First-principles data

## monoclinic Sr4TiSnO8 (C2/m)
HSE results
calculated electronic band gap: 4.90 eV

## KNa2Au3SbP (R3m)
HSE results
calculated electronic band gap: 0.75 eV

## monoclinic Cu2Mg3Cl8 (C2/m)
HSE results
calculated electronic band gap: 4.66 eV

## tetragonal AgF2 (I4/mcm)
HSE results
calculated electronic band gap: 1.00 eV
experiment: AgF2 (alpha-AgF2, Pbca): band gap = 2.2 eV (ceramic, spectroscopic ellipsometry)

## hexagonal Dy2Ni12As7 (P-6)
r²SCAN results
remark: 4f levels left out
calculated electronic band gap: 0.00 eV

## orthorhombic CrPSiO (Pmc21)
HSE results
remark: not the ground state
calculated electronic band gap: 0.00 eV

## MgNiIn (P21/m)
r²SCAN results
calculated electronic band gap: 0.00 eV

## monoclinic Ba2V3F10 (C2/m)
HSE results
calculated electronic band gap: 3.95 eV

## monoclinic K2GeSe3 (C2/m)
r2SCAN+rVV10 results
calculated electronic band gap: 1.66 eV

## Cu2AgAlS4 (I-42m)
GGA-PBEsol results
calculated electronic band gap: 0.00 eV

## Ac2GeBr2 (P-3m1)
HSE results
calculated electronic band gap: 0.90 eV

## Nb4N3 (Cmmm)
r²SCAN results
calculated electronic band gap: 0.00 eV
experiment: Nb4N3 (tetragonal, I4/mmm): band gap = 0 eV (a metal, no gap)

## ZnZrPd2 (P63/mmc), on the lattice of MgZrPd2
r2SCAN+SOC results
calculated electronic band gap: 0.00 eV

## rhombohedral TiNb2Ru4Al (R-3m), +1% isotropic strain within the (0001) plane
GGA-PBEsol results
calculated electronic band gap: 0.00 eV

## Cu2GeTe4 (I-42m)
r2SCAN+rVV10 results
calculated electronic band gap: 0.00 eV

## monoclinic Nb2RhIrGe2 (Pm)
r²SCAN results
calculated electronic band gap: 0.81 eV

## monoclinic Rb2Au2UTe4 (C2/m)
r2SCAN+rVV10 results
calculated electronic band gap: 0.00 eV

## Ti6HfNb2In3 (Cmmm)
mBEEF results
calculated electronic band gap: 0.00 eV

## scheelite SrWO4 (I41/a)
HSE results
calculated electronic band gap: 6.18 eV

## monoclinic Si4Ge3Sn (Cm), (001)-plane biaxial strain: -3%, cell clamped out of plane
HSE results
remark: doubtful
calculated electronic band gap: 0.27 eV

## SrPF (Cmcm)
MS1 results
calculated electronic band gap: 0.00 eV

## Pb0.257Zn0.743Se (F-43m), configurationally random alloy
HSE results
remark: The cell didn't keep the structure that is given, since its atoms moved up to 1.6 Å from their sites and it was strained by 9%, so its values are those of a distorted form
calculated electronic band gap: 1.84 eV

## PdAlCl6 (P-1)
GAM results
calculated electronic band gap: 0.00 eV

## tetragonal Np (P4/nmm), +3.6% isotropic strain within the (001) plane
HSE results
calculated electronic band gap: 0.00 eV
experiment: unstrained Np (β, P4/nmm): band gap = 0 eV (metallic, no gap)